Simulation summary

* Tl2PbNpS4 (space group P2/m): r²SCAN+rVV10 thallium 6s occupation number per atom 1.9, barycentre of the filled part of the Tl 6s band referenced to the valence band edge E_v -4.78 eV, thallium 6p occupation number per atom 0.9, lead 6s occupation number per atom 1.9, barycentre of the filled part of the Pb 6s band referenced to the valence band edge E_v -6.93 eV, lead 6p occupation number per atom 1.5
* YScZn2Sn2 (space group P63/mmc): PBEsol+SOC total e–ph coupling constant 0.12, percentage of the electron-phonon coupling constant λ from the three lowest branches 13 %, superconducting transition temperature 0.00 K, T_c^aniso 0.00 K, phonon-enhanced Sommerfeld coefficient 2.9 mJ/(K² mol of formula units), DOS at E_F summed over both spin channels 0.18 per eV per atom
* WCuSi (space group Cmcm): r2SCAN atomic volume 12.6 Å3/atom
* lutetium tantalate (LuTaO4) (space group I41/a), Lu_i center: r²SCAN with HSE06 band edges number of unpaired electrons in the +3 charge state 0.00, number of unpaired electrons in the +2 charge state 1, number of unpaired electrons in the +1 charge state 0.00, number of unpaired electrons in the 0 charge state 1, number of unpaired electrons in the -1 charge state 0.00
* CaZnOSe (space group P63mc), p-type transport: r²SCAN+SOC 300 K Seebeck coefficient when doped to 1e+18 carriers per cubic centimeter 444 μV K⁻¹, 300 K Seebeck coefficient when doped to 1e+19 carriers per cubic centimeter 253 μV K⁻¹, 300 K Seebeck coefficient when doped to 1e+20 carriers per cubic centimeter 106 μV K⁻¹, 300 K Seebeck coefficient when doped to 1e+21 carriers per cubic centimeter 47 μV K⁻¹
* LiGaSiO4 (space group Pna21): r2SCAN Kurtz–Perry effective second-harmonic generation coefficient d_KP 0.21 pm/V, maximum second-order NLO coefficient d for co-polarized fundamental and SH waves 0.27 pm/V, Miller's rule coefficient Δ 0.048 pm/V
* Na3InI2Cl4 (space group P-1), (001) biaxial strain, ε_∥ = +3%, ε_⊥ = 0: HSE06 lowest optical phonon frequency at Γ (imaginary shown as negative) -36.52 1/cm
* Fe2Ni5Cu (space group I4/mmm): r2SCAN Im ε_inter at ħω = 0.5 eV 29, Im ε_inter at ħω = 0.75 eV 27, Im ε_inter at ħω = 1 eV 24, Im ε_inter at ħω = 1.25 eV 31, Im ε_inter at ħω = 1.5 eV 36, Im ε_inter at ħω = 2 eV 27
* orthorhombic Bi2S3 (100) grown on cubic PtP2 (110): r²SCAN+rVV10 interface separation energy 0.82 J m-2, smallest cross-interface atomic separation 2.13 angstrom, interface dipole potential step ΔV 0.00 eV
* pentahydroborite (CaB2O(OH)6·2H2O), p-type transport: r²SCAN+SOC (remark: The holes are so heavy that they may hop rather than move in bands, which the calculation assumes) 300 K Seebeck coefficient when doped to 1e+18 carriers per cubic centimeter 739 μV K⁻¹, 300 K Seebeck coefficient when doped to 1e+19 carriers per cubic centimeter 541 μV K⁻¹, 300 K Seebeck coefficient when doped to 1e+20 carriers per cubic centimeter 342 μV K⁻¹, 300 K Seebeck coefficient when doped to 1e+21 carriers per cubic centimeter 141 μV K⁻¹
* film of tetragonal Hf3Te2 (001) on orthorhombic La3TaO7 (001): r²SCAN+rVV10 with HSE06 band edges (remark: this method failed a lab check: a barrier's change between two metals on one substrate) n-type barrier height 3.76 eV, p-type barrier height 1.17 eV
* KNaCu2Se2 (space group P-3m1): PET-OMAD-S+D3(BJ) (machine-learned potential) G_VRH 29.19 GPa, isotropic Young's modulus in the Voigt–Reuss–Hill (VRH) scheme 72.63 GPa, elastic constant C11 134.3 GPa, elastic constant C12 53.24 GPa, elastic constant C13 22.10 GPa, elastic constant C33 43.07 GPa
* Si0.125Ge0.875/ZnSe on Ge(110): HSE06+SOC (remark: this method failed a lab check: barrier for electrons) conduction band offset (ZnSe relative to Si0.125Ge0.875) 0.062 eV
* EuC2O2N2 (space group R3c): r2SCAN energy separation to the next valence band of the same spin 0.00 eV
* La4MgZn (space group P4/mmm): r2SCAN bandwidth of hyperbolic dispersion 0.00 eV, mean ε2 over 800–2500 nm (interband only, no Drude term) 41
* Ca7H12Cl2 (space group P-6): r2SCAN (remark: signs depend on the cell's orientation) purely electronic Pockels coefficient r22 -0.03 pm/V, purely electronic Pockels coefficient r11 -0.05 pm/V
* AuScSnTe3 (space group P21/m): r²SCAN+rVV10 tin 5p occupation number per atom 1.8, tellurium 5s occupation number per atom 1.8, barycentre of the filled part of the Te 5s band referenced to the valence band edge E_v -11.51 eV, tellurium 5p occupation number per atom 4.5, barycentre of the filled part of the Te 5p band referenced to the valence band edge E_v -2.92 eV
* NiGe(BO3)2 (space group R-3), 300 K: r²SCAN+U frequency at which the normalised accumulated lattice thermal conductivity reaches 50% 116 1/cm, frequency at which the normalised accumulated lattice thermal conductivity reaches 90% 238 1/cm
* Mg14ZnMnO16 (space group Pmmm): r²SCAN+U effective mass of electrons 0.37 m_0
* ReAlB4 (space group P6/mmm): PBEsol lowest optical phonon frequency at Γ (imaginary shown as negative) -37.09 1/cm
* InAl3N4 (space group Cm), 600 K: r2SCAN κ_L,a 28 W m⁻¹ K⁻¹, κ_L,b 44 W m⁻¹ K⁻¹, κ_L along c 30 W m⁻¹ K⁻¹
* Ag3NbS4 (space group P-43m), V_S center: HSE06 acceptor ionization energy (0/−1) 2.46 eV, (0/−1) acceptor level below the conduction band 0.10 eV
* La3Al5O12 (space group Ia-3d): an estimate of Ce³⁺'s light (r²SCAN+U ΔSCF and a learned potential's force constants) estimated Stokes shift for trivalent cerium 0.35 eV, predicted full width at half maximum of each of the two Ce³⁺ emission sub-bands at 300 K 263 meV
* Cs2PoBr2Cl4 (space group I4/mmm): r²SCAN+rVV10 shifted to the HSE06 gap ordinary refractive index at 589 nm 2.03, refractive index along the c axis at 589 nm 2.19
* Mg2Sb2S4BrCl (space group Cm): B3LYP+SOC atomic volume 25.6 Å3/atom
* TiNi9Si2 (space group P4/mmm): r2SCAN Re ε_r at 633 nm wavelength -11, ε_2 at 633 nm 31
* IrNb3S8 (space group C2/c): r²SCAN+rVV10 distance between the nearest niobium and sulfur atoms 2.38 angstrom, distance between the nearest iridium and sulfur atoms 2.41 angstrom
* La2Ir4InGa3 (space group P-4m2): r2SCAN La 5d projected DOS at the Fermi level (states/eV per La atom) 0.41, La 4f projected DOS at the Fermi level (states/eV per La atom) 0.062, Ir 5d projected DOS at the Fermi level (states/eV per Ir atom) 0.32, In 5s projected DOS at the Fermi level (states/eV per In atom) 0.062, In 5p projected DOS at the Fermi level (states/eV per In atom) 0.35, Ga 4s projected DOS at the Fermi level (states/eV per Ga atom) 0.056
* Zr3NiIrAuZn3 (space group P-6): r2SCAN Im ε_inter at ħω = 0.5 eV 119, Im ε_inter at ħω = 0.75 eV 38, Im ε_inter at ħω = 1 eV 22, Im ε_inter at ħω = 1.25 eV 21, Im ε_inter at ħω = 1.5 eV 22, Im ε_inter at ħω = 2 eV 26
* Ba4ZrAs4 (space group P42/nmc): HSE06 computed E_g^dir 1.48 eV, bandgap calculated with spin–orbit coupling (SOC) 1.37 eV
* CaMgPt2Al (space group I-4m2): r2SCAN D(E_F) with spin-orbit interaction 0.36 per eV per atom, cohesive energy including spin-orbit coupling 4.48 eV per atom
* CoNiSi4 (space group P4/mmm): r²SCAN+DMFT at 600 K with a fixed double counting magnetic-ion character at the poorer band edge in DMFT, set to 0 if gapless or if a wide band determines the gap 0.00 %